Experimental results

compound & method & cell volume \\
\hline
Ba2YReO6 (Fm-3m, Z = 4, 300 K, time-of-flight neutron powder diffraction) & experiment & 586.6 Å³, or 14.66 Å³ per atom \\
PrPt2 (Fd-3m, Z = 8) & experiment & 458.1 Å³, or 19.09 Å³ per atom \\
UOs2 (MgCu2 type, Fd-3m, 24 atoms per cell) & experiment & 421.5 Å³, or 17.56 Å³ per atom \\
C5H7O3N (Fdd2, Z = 16, 294 K, diffraction) & experiment & 2513 Å³, or 9.82 Å³ per atom \\
Cr2P4Pb3O16 (P21/c, 50 atoms per cell, 293 K, diffraction) & experiment & 661.8 Å³, or 13.24 Å³ per atom \\
Al6(BO3)5F3 (jeremejevite, P63/m, 58 atoms per cell) & experiment & 523.4 Å³, or 9.02 Å³ per atom \\
H11C6I3N2 (P-1, Z = 2, 100 K, diffraction) & experiment & 608.5 Å³, or 13.83 Å³ per atom \\
Si (δ-Si, α-La type, P63/mmc, 4 atoms per cell, decompressed from β-Si) & experiment & 78.53 Å³, or 19.63 Å³ per atom \\
K4Sb2N3O9F7 (Pbcn, Z = 4, diffraction) & experiment & 1544 Å³, or 15.44 Å³ per atom \\
NaFeF3 (Cmcm, 20 atoms per cell) & experiment & 238.9 Å³, or 11.95 Å³ per atom \\
TmPO4 (zircon, I41/amd, 24 atoms per cell, powder XRD) & experiment & 278.3 Å³, or 11.60 Å³ per atom \\
C14H22I2N2O4PtS2 (P-1, Z = 1, 293 K, diffraction) & experiment & 560.5 Å³, or 11.92 Å³ per atom \\
PH11C3NClO (P-1, 36 atoms per cell, 106 K, diffraction) & experiment & 356.9 Å³, or 9.91 Å³ per atom \\
La3Ni2O7 (2222 bilayer Ruddlesden-Popper polymorph, Cmcm, 48 atoms per cell, single crystal, 295 K, Amam setting, single-crystal X-ray diffraction) & experiment & 604.8 Å³, or 12.60 Å³ per atom \\
LiAg3O2 (Ibam, 24 atoms per cell, diffraction) & experiment & 338.3 Å³, or 14.10 Å³ per atom \\
GdFeO3 (Pnma, Z = 4, powder XRD) & experiment & 228.6 Å³, or 11.43 Å³ per atom \\
Nb5Ge3 (W5Si3 type, I4/mcm, 32 atoms per cell) & experiment & 528.7 Å³, or 16.52 Å³ per atom \\
MgAl2Cu (Cmcm, 16 atoms per cell, diffraction) & experiment & 264.8 Å³, or 16.55 Å³ per atom \\
C2H2O3N4 (P21/c, 44 atoms per cell, 150 K, diffraction) & experiment & 451.5 Å³, or 10.26 Å³ per atom \\
La3Li4Ge4 (Immm, 22 atoms per cell, single crystal, 200 K, single-crystal X-ray diffraction) & experiment & 469.2 Å³, or 21.33 Å³ per atom \\
Rh2P (fluorite, Fm-3m, 12 atoms per cell) & experiment & 166.8 Å³, or 13.90 Å³ per atom \\
Co2TiO4 (spinel, Fd-3m, Z = 8) & experiment & 602.3 Å³, or 10.76 Å³ per atom \\
Ir2Y (C15, Fd-3m, Z = 8) & experiment & 424.9 Å³, or 17.70 Å³ per atom \\
CaVAgO4 (Pnma, Z = 4, diffraction) & experiment & 387.2 Å³, or 13.83 Å³ per atom \\